| Compound | Symmetry | Case | experiment | Theory | Remark | Result |
|---|---|---|---|---|---|---|
| HgO6Sr2W | #14 | - | - | SCAN | - | net magnetization 0.00 μB/atom |
| B2O6TiZn | #14 | Si substitutional on B | - | r2SCAN with HSE06 band edges | further charges may be stable | unpaired-spin count for q = +1 0.00; unpaired-spin count for q = 0 1 |
| Al4InN5 | #166 | under 12 GPa pressure | Al0.8In0.2N (alloy, P63mc): band gap = 4.24 eV (film, along c, 300 K, spectroscopic ellipsometry) | DFT-PBEsol | - | theoretical band-gap energy 3.16 eV |
| CrCuK2S4 | #70 | - | - | r2SCAN+rVV10 | - | Cu 3d projected DOS at the Fermi level (states/eV per Cu atom) 0.22; Cr 3d projected DOS at the Fermi level (states/eV per Cr atom) 1.61; S 3p projected DOS at the Fermi level (states/eV per S atom) 0.40 |
| alpha-Fe6Ga5 | - | - | - | DFT (r2SCAN) | - | density of electronic states at εF 0.41 per eV per atom |
| amorphous Ta62Zr27Si6Ba5 oxide | - | - | - | r2SCAN+rVV10 | a learned potential made the glass; this method failed its lab check; its conductivities tend to be low | thermal conductivity at 300 K from Allen-Feldman theory 0.679 W/mK; thermal diffusivity κ/(ρc) at 300 K 0.309 mm²/s |
| ScF3 (scandium fluoride) | #221 | - | - | DFT (r2SCAN) | - | G_iso 46.1 GPa; Young's modulus (isotropic average) 120 GPa; ν_iso 0.302; elastic tensor component C11 272 GPa |
| film of PaCl5 (11-1) on CaF2 (111) | - | - | - | r2SCAN+rVV10 with HSE06 band edges | - | valence band step from CaF2 to PaCl5 2.25 eV; conduction band step from CaF2 to PaCl5 -3.74 eV |
| K2LiPaTe4 | #10 | - | - | r2SCAN+rVV10 | - | number of 3p electrons per potassium atom in filled states 6.0; centre of gravity of the occupied K 3p states with respect to the top of the valence band -13.68 eV; number of 6d electrons per protactinium atom in filled states 2.8; number of 5f electrons per protactinium atom in filled states 1.7; centre of gravity of the occupied Pa 5f states with respect to the top of the valence band -0.85 eV; number of 5s electrons per tellurium atom in filled states 1.7 |
| OSZn2 | #122 | Zn vacancy defect | - | hybrid DFT (HSE06) | - | ε(+4/+2) − Ev 0.51 eV; Ec − ε(+4/+2) 2.05 eV; ε(+2/0) − Ev 0.83 eV; Ec − ε(+2/0) 1.73 eV; ε(0/-2) − Ev 1.54 eV; Ec − ε(0/-2) 1.02 eV |
| BiCoO8P2 | #164 | - | - | r2SCAN+U | - | valence-band separation Ev1 − Ev2 within the VBM spin channel 0.00 eV |
| La2Ni4SnSb3 | P-4m2 | - | - | DFT (r2SCAN) | - | real part of the relative permittivity at 633 nm 1.4; dielectric loss factor ε″ at 633 nm wavelength 15 |
| Ga10O20PdSr3 | #12 | neutral Pd vacancy defect, Pd-rich conditions | - | DFT (r2SCAN) | - | formation enthalpy 5.95 eV |
| AsHf2Ni | #11 | - | - | DFT (r2SCAN) | - | Drude plasma frequency 3.07 eV; Fermi velocity vF (rms) 3.40 ×10⁵ m/s; ρλ 19.7 ×10⁻¹⁶ Ω m²; minimum plasma frequency 1.99 eV; maximum plasma frequency 4.32 eV; resistivity–mean free path product along the best axis 10.8 ×10⁻¹⁶ Ω m² |
| AlMn5Nb4 | #123 | - | - | DFT (r2SCAN) | - | 450 nm reflectance 58 %; 550 nm reflectance 58 %; 633 nm reflectance 59 %; 650 nm reflectance 59 % |
| Mg3N6TiZr2 | #12 | - | - | hybrid DFT (HSE06) | - | theoretical band-gap energy 1.73 eV |
| Hf4NbC4 | I4/m | - | - | DFT (r2SCAN) | - | modulus of rigidity 142 GPa; Young's modulus 348 GPa; Poisson's ratio 0.23; D_calc 11.6 g cm⁻³; bulk modulus B 213 GPa; universal elastic anisotropy (AU) 0.09 |
| AsBaRhSr | #38 | - | - | r2SCAN+rVV10 | - | Drude plasma frequency 0.69 eV; Fermi velocity vF (rms) 2.43 ×10⁵ m/s; ρλ 299 ×10⁻¹⁶ Ω m²; minimum plasma frequency 0.44 eV; maximum plasma frequency 0.98 eV; resistivity–mean free path product along the best axis 203 ×10⁻¹⁶ Ω m² |
| TiMo6Se8 | R-3 | - | - | DFT (r2SCAN) | - | V/N 19.9 Å³/atom |
| BaMg2Sn2Zn2 | #166 | - | - | DFT (r2SCAN) | - | imaginary dielectric function ε2 (interband only) at 3 eV 18; imaginary dielectric function ε2 (interband only) at 5 eV 2.8 |
| diamond cubic silicon | - | substitutional Zn atom paired with a Cu interstitial defect | - | DFT (r2SCAN) | - | ε(+1/0) − Ev -0.04 eV; acceptor ionization energy (0/-1) 0.22 eV |
| AsSnSr | #129 | - | - | r2SCAN+rVV10 | - | centre of gravity of the occupied As 4p states with respect to the Fermi energy -1.95 eV |
| H8KN3 | #20 | - | - | r2SCAN+rVV10 and r2SCAN | - | peak center of the strongest Raman line 3204 1/cm; % of total integrated Raman intensity in the dominant peak 16; scattering efficiency of the most intense Raman band 230 ×10⁻⁹ per cm per sr; spectrally integrated Raman efficiency (all bands) 1400 ×10⁻⁹ per cm per sr; average electronic contribution to the dielectric constant 2.49 |
| CaI2 (0001)/KNdTe2 (0001) stack | - | - | - | r2SCAN+rVV10 | - | work of separation per unit area 0.180 J m⁻²; shortest interfacial contact distance 3.73 Å; interfacial dipole shift 0.521 eV |
| vlodavetsite (Ca2Al(SO4)2ClF2·4H2O) | - | p-type transport | - | HSE06 + SOC | The holes are so heavy that they may hop rather than move in bands, which the calculation assumes | S (900 K, doping 1e+18 cm⁻³) 817 μV/K; S (900 K, doping 1e+19 cm⁻³) 619 μV/K; S (900 K, doping 1e+20 cm⁻³) 420 μV/K; S (900 K, doping 1e+21 cm⁻³) 218 μV/K |
| 4H-ZnS | P63mc | - | ZnS (cubic, F-43m): electronic permittivity = 5.1 (298 K); ZnS (phase not stated): refractive index = 2.36 (Ag-activated scintillator); ZnS (wurtzite, P63mc): size of the birefringence = 0.02 | DFT (r2SCAN) | - | high-frequency dielectric constant ε∞ 5.41; vibrational part of the static dielectric constant 3.06; refraction index 2.33; refractive index anisotropy (Δn) 0.012; optical reflectivity at photon energies below Eg 0.159; αe 5.56 Å³ per formula unit |
| non-crystalline Al25Hf12.5O62.5 (at.%) | - | Ce substitutional on Hf | - | hybrid DFT (HSE06) | this method failed its lab check; a learned potential made the glass | site-to-site spread (1σ) of the (+1/0) transition level above the valence band maximum 0.32 eV; site-to-site spread (1σ) of the (0/-1) transition level above the valence band maximum 0.48 eV |
| AlBi2CuS5 | #36 | - | - | DFT (r2SCAN) | - | E_form -0.57 eV/atom |
| N3TiZr2 | #71 | - | - | r2SCAN+D3(BJ) | - | density of states within about 0.2 eV of the Fermi energy 0.391 states/eV per atom |
| Sr2Pd6SnAs | R-3m | - | - | DFT (r2SCAN) | - | E_form -0.64 eV/atom |
| AlPtY(112) surface | #62 | - | - | DFT (r2SCAN) | - | workfunction 3.81 eV |
| Ca5Ir2Zn5 | #12 | - | - | DFT (r2SCAN) | - | Ir–Zn nearest-neighbor distance 2.46 Å; dNN(Zn–Zn) 2.74 Å; Ca–Ir nearest-neighbor distance 2.98 Å; Ca–Zn nearest-neighbor distance 2.98 Å |